First-principles data

PBEsol with the coupling to phonons run on W3Be2B2 (Immm, No. 71) finished: Sommerfeld coefficient γ = 6.51 mJ/(mol K²)
r2SCAN run on orthorhombic-I zirconium(IV) oxide (Pbca, No. 61) finished: density = 6.04 g/cm³, energy above competing phases = 13 meV/atom, cohesive energy = 7.52 eV/atom [expt.: ZrO2 (monoclinic, P21/c): density 5.65 g/cm³, cohesive energy 7.562 eV per atom (0 K)]
r2SCAN run on BaScO2F (P4/mmm, No. 123) finished: energy of formation = -3.7 eV per atom
PBE run on ThAg2 (P6/mmm, No. 191), (0001) slab finished: surface energy = 1.1 J/m²
r²SCAN+rVV10 run on KAu2Bi (P4/nmm, No. 129) finished: hole mass in the heaviest direction = 2.36 mₑ, holes' distance to the next band at their edge = 0.34 eV, electrons' least distance to the next band, among the states near their edge = 1.03 eV, holes' least distance to the next band, among the states near their edge = 0.06 eV, mean mass of the heavier carrier = 0.99 mₑ, contrast between the electrons' and the holes' directions = 2.5
PET-OMat-S (machine-learned potential) run on CdIn (Fd-3m) finished: elastic constant C11 = 30.57 GPa, elastic constant C12 = 37.89 GPa, elastic constant C44 = 9.14 GPa
PBEsol run on RhCoNiAl3 (P4mm, No. 99) finished: density of states within about 0.2 eV of the Fermi level = 0.447 states/eV per atom, spin polarisation near the Fermi level = 13.22 %, shear modulus (Hill average) = 95.26 GPa, Young's modulus (Hill average) = 244.8 GPa, elastic constant C11 = 274.8 GPa, elastic constant C12 = 142.3 GPa
r2SCAN run on ZnPS3 (P4_2, No. 77) finished: density = 2.24 g/cm³, cohesive energy = 3.19 eV/atom [expt.: ZnPS3 (monoclinic, C2/m): density 3.18 g/cm³]
r²SCAN+rVV10 run on ZrI4 (C2/c) finished: energy of formation = -1.1 eV per atom [expt.: ZrI4 (phase not stated): formation enthalpy -115.1 kcal/mol, or -0.9982 eV/atom (single crystal, 298.15 K)]
r²SCAN+rVV10 run on CsBiCdCl6 (P312, No. 149) finished: volume = 35 Å³ per atom
r2SCAN run on Y2Mg5Ga2 (Amm2, No. 38) finished: net moment = 0.0 μB per atom
PET-OMAD-S (machine-learned potential) run on rhombohedral elemental antimony (R-3m, No. 166) finished: shear modulus (Hill average) = 25.07 GPa, Young's modulus (Hill average) = 61.80 GPa, elastic constant C11 = 82.65 GPa, elastic constant C12 = 25.00 GPa, elastic constant C13 = 23.50 GPa, elastic constant C33 = 48.48 GPa [expt.: shear modulus 20 GPa (trigonal), Young's modulus 77.9 GPa (as-cast), C11 101.3 GPa (single crystal, 295 K), C12 30.9 GPa (295 K, quoted from Pace et al.), C13 29.2 GPa (single crystal, 295 K), C33 44.5 GPa (single crystal, ultrasonic pulse echo)]
r²SCAN+D4 run on LiGeI3 (P3m1) finished: calculated least direct gap = 2.00 eV
PBEsol run on rutile germanium(IV) oxide, (001)-plane biaxial strain: -3.6%, cell clamped out of plane (remark: without LO-TO splitting) finished: top optical phonon = 918 cm⁻¹ [expt.: unstrained GeO2 (rutile-type, P42/mnm): highest zone-centre phonon 873 cm⁻¹ (300 K, micro-Raman spectroscopy)]
HSE06 run on perovskite barium zirconium trisulfide finished: calculated least direct gap = 1.82 eV [expt.: band gap 1.83 eV (distorted perovskite, powder, diffuse reflectance and transmittance)]
LDA run on SnSi5 (I-4m2, No. 119) finished: volume = 22 Å³ per atom
r²SCAN+rVV10 run on thallium monochloride (Pm-3m, No. 221) finished: bulk modulus = 32 GPa [expt.: bulk modulus 23.56 GPa (cubic)]
r2SCAN run on MnFeIr4 (P4mm) finished: volume = 14 Å³ per atom
PBEsol run on L12 Pt3Sn (Pm-3m), +2% biaxial strain in the (001) plane, other dimensions held finished: density of states within about 0.2 eV of the Fermi level = 0.297 states/eV per atom, mean Fermi velocity = 3.084 10⁵ m/s, Drude plasma energy (mean over directions) = 2.209 eV, Drude plasma energy (in the basal plane) = 2.114 eV, Drude plasma energy (along c) = 2.388 eV, resistivity times mean free path, ρλ (mean over directions) = 33.93 10⁻¹⁶ Ω m²
r²SCAN+rVV10 run on RbCuHgS2 (Cccm, No. 66) finished: density = 5.97 g/cm³, cohesive energy = 2.95 eV/atom
PBEsol run on rock-salt lanthanum monotelluride, (111)-plane biaxial strain: -4.5%, cell clamped out of plane finished: lowest optical phonon at the zone centre (negative if imaginary) = 180.6 cm⁻¹, resistivity from phonons at 300 K (in the basal plane) = 16.13 μΩ cm, resistivity from phonons at 300 K (along c) = 16.01 μΩ cm, electron-phonon coupling constant λ = 0.319, electrons' mean free path at 300 K = 8.573 nm [expt.: unstrained LaTe (NaCl type, Fm-3m): resistivity 50 μΩ cm]
r²SCAN+U run on Na2FePtO4(OH) (C2/m, No. 12) finished: energy of formation = -1.4 eV per atom
PBEsol run on SrCuSi (P-6m2), wavelength: 555, thickness: 10 finished: redness a* = -8, yellowness b* = 23, chroma C* = 24, share of sunlight that a flat surface absorbs = 39 %, width of the hyperbolic range of photon energy = 0.36 eV
r2SCAN run on Cu6P2S (P-3m1, No. 164) finished: net moment = 0.0 μB per atom
r²SCAN+D4 run on Bi2Te (P-3m1, No. 164) finished: net moment = 0.0 μB per atom
PBE run on WN2 (P-3m1) finished: energy of formation = 0.1 eV per atom
HSE06 run on NaCa2ScS4 (Cmmm, No. 65) finished: calculated least direct gap = 2.97 eV
r²SCAN+rVV10 run on Ba2SbBr (R-3m, No. 166) finished: net moment = 0.0 μB per atom
PBE run on ordered Cd0.6Hg0.2Mg0.2Se (Cm, No. 8) finished: hole mass (harmonic mean over directions) = 0.169 m_e
PBEsol run on TiAl3-type InPd3 (I4/mmm) finished: calculated band gap = 0.0 eV
LDA run on ordered In0.5Ga0.5S (R3m, No. 160), atomically thin sheet, layer count 1 finished: cleavage energy = 0.2 J/m²
r2SCAN run on TiWTc2 (F-43m, No. 216) finished: volume = 15 Å³ per atom